{"compound": "orthorhombic HfO3Sr", "space_group": "Pnma, no. 62", "method": "r2SCAN meta-GGA", "density ρ [g/cm3]": 7.64, "formation energy with respect to competing phases [meV/atom]": -49, "atomisation energy per atom [eV atom⁻¹]": 6.99, "observed": "density 7.6 g/cm³ (orthorhombic perovskite)"}
{"compound": "NiGe (111)–Sn (100) interface", "method": "r²SCAN+rVV10", "work of separation W_sep [J/m^2]": 1.33, "Wad (capped at 2γ_metal) [J/m^2]": 1.19, "contact angle [degrees]": 0, "separation between the metal and substrate slabs [Å]": 1.93}
{"compound": "orthorhombic Ba3Bi2Pd", "space_group": "Pnma, no. 62", "method": "r²SCAN+rVV10", "electron DOS effective mass [mₑ]": 0.66, "CB effective density of states at room temperature [per cm³]": 1.3e+19, "energy difference between the first and second conduction bands [eV]": 0.00, "effective mass of a hole (m*h) [mₑ]": 0.50, "hole DOS effective mass [mₑ]": 1.7, "valence-band effective DOS at room temperature [per cm³]": 5.6e+19}
{"compound": "rhombohedral K2O12W3Zr", "space_group": "R-3m, no. 166", "method": "r²SCAN shifted to the HSE06 gap", "refractive index n (λ → ∞)": 2.10, "high-frequency dielectric constant": 4.40, "refractive index at 589 nm": 2.19, "zero-frequency electronic birefringence Δn(0)": 0.043, "optical birefringence at 589 nm": 0.042, "Abbe value": 17}
{"compound": "MnFe7", "space_group": "Im-3m", "method": "r2SCAN meta-GGA", "first-neighbor distance r(Fe–Fe) [Å]": 2.51, "nearest-neighbour Mn–Fe distance [Å]": 2.51}
{"compound": "Sc4MgIr3", "space_group": "R-3m", "method": "r2SCAN meta-GGA", "width of the hyperbolic region [eV]": 0.00, "⟨ε2^inter⟩ (800–2500 nm)": 27}
{"compound": "orthorhombic MgO4ZnZr", "space_group": "Imma, no. 74", "system": "temperature: 300 K", "method": "r2SCAN meta-GGA", "wavenumber below which vibrational modes carry 50% of the heat current [cm⁻¹]": 67, "wavenumber below which vibrational modes carry 90% of the heat current [cm⁻¹]": 199}
{"compound": "MgZn3(CO3)4", "space_group": "R-3", "system": "at 300 K", "method": "r2SCAN meta-GGA", "lattice contribution to the thermal conductivity parallel to a [W/mK]": 4.7, "lattice thermal conductivity κl in the b direction [W/mK]": 4.7, "κL along c [W/mK]": 5.0}
{"compound": "cubic CaF2", "system": "uniaxial strain ∥ [110]: -0.75%", "method": "r2SCAN meta-GGA", "remark": "without LO-TO splitting", "ω_max(Γ) [cm⁻¹]": 331, "observed": "unstrained CaF2 (fluorite, Fm-3m): highest zone-centre phonon 320 cm⁻¹ (Raman spectroscopy)"}
{"compound": "MgO", "system": "vacant oxygen site (VO)", "method": "r²SCAN with HSE06 band edges", "remark": "further charges may be stable", "ε(2+/1+) − Ev [eV]": 2.58, "Ec − ε(2+/1+) [eV]": 3.96, "ε(1+/0) − Ev [eV]": 3.92, "Ec − ε(1+/0) [eV]": 2.63}
{"compound": "tetragonal Pd4Se", "space_group": "P-42_1c, no. 114", "method": "r2SCAN meta-GGA", "volumetric expansion from zero-point vibrations relative to the static lattice [% of volume]": 0.42, "average atomic volume at room temperature [Å³ per atom]": 16.04, "ρ(300 K) [g/cm3]": 10.45, "static-lattice bulk modulus [GPa]": 148, "volumetric elastic modulus at 0 K [GPa]": 145, "volumetric elastic modulus at room temperature [GPa]": 138, "observed": "density 10.74 g/cm³ (pycnometry)"}
{"compound": "R-3m KErS2(10-11) on F-43m ScAuSn(110)", "method": "r²SCAN+rVV10 with HSE06 band edges", "remark": "4f levels left out", "valence-band edge of KErS2 above that of ScAuSn [eV]": -2.76, "conduction-band edge of KErS2 above that of ScAuSn [eV]": 0.28}
{"compound": "orthorhombic Al2AsGa3Sb4", "space_group": "Imm2, no. 44", "method": "GGA-PBEsol", "remark": "without LO-TO splitting", "ω_max(Γ) [cm⁻¹]": 339}
{"compound": "zinc blende Ge0.5Si0.5", "space_group": "F-43m, no. 216", "system": "substitutional tantalum impurity at the silicon site (TaSi), at the chemical potential limit most favorable to the defect", "method": "r²SCAN with HSE06 band edges", "remark": "further charges may be stable", "formation energy E_f of the defect with charge 0 for a Fermi level at the top of the valence band [eV]": 4.97, "formation energy E_f of the defect with charge -1 for a Fermi level at the top of the valence band [eV]": 5.69, "formation energy E_f of the defect with charge -2 for a Fermi level at the top of the valence band [eV]": 6.95, "formation energy E_f of the defect with charge -3 for a Fermi level at the top of the valence band [eV]": 8.55}
{"compound": "monoclinic Mo2S8Zr", "space_group": "C2/m, no. 12", "method": "HSE06 hybrid DFT", "mean density of states in a window of roughly ±0.4 eV centred on EF [states/eV per atom]": 0.065}
{"compound": "monoclinic CuHfInS3", "space_group": "P2_1/m, no. 11", "method": "r2SCAN meta-GGA", "bulk modulus divided by modulus of rigidity": 2.36, "longitudinal speed of sound [km s⁻¹]": 3.33, "speed of sound (transverse waves) [km s⁻¹]": 1.73, "Debye velocity [km s⁻¹]": 1.94, "Debye temperature [K]": 207, "minimal lattice thermal conductivity (k_min) [W/mK]": 0.48}